Calculated properties

| Compound | Symmetry | System | experiment | Theory | Result |
|---|---|---|---|---|---|
| NaAu3HfTe4 | P-43m | - | - | SCAN | calculated smallest direct gap 0.719 eV |
| Cs2TiBr4I2 | C2/m | on the lattice of Rb2TiBr4I2 | - | SCAN | calculated smallest direct gap 1.414 eV |
| C2H2N2O | Pnma | under 3 GPa | - | B1WC | calculated smallest direct gap 5.167 eV |
| PbSnS2 | Amm2 | +0.5% equibiaxial strain in (001) | - | RS-DDH | calculated smallest direct gap 1.112 eV |
| BeSe | P42/mnm | - | BeSe (zincblende, F-43m): smallest direct gap 5.5 eV (direct gap at zone centre) | DFT-r2SCAN | calculated smallest direct gap 3.873 eV |
| Ga3PAsSb | P3m1 | ε_[0001] = +1%, uniaxial | - | DFT-HSE06 | calculated smallest direct gap 0.274 eV |
| Y2ScInN4 | P4/mmm | -1.5% biaxial strain in the (001) plane | - | DFT-HSE06 | calculated smallest direct gap 1.071 eV; ΔE vs. the undeformed cell 7.705 meV per atom; ⟨σ∥⟩ (tension positive) -6.196 GPa |
| YTaO4 | P-4m2 | - | YTaO4 (C2/c): band gap 5.0 eV (transmittance) | GW (G₀W₀@LDA) | calculated smallest direct gap 4.349 eV |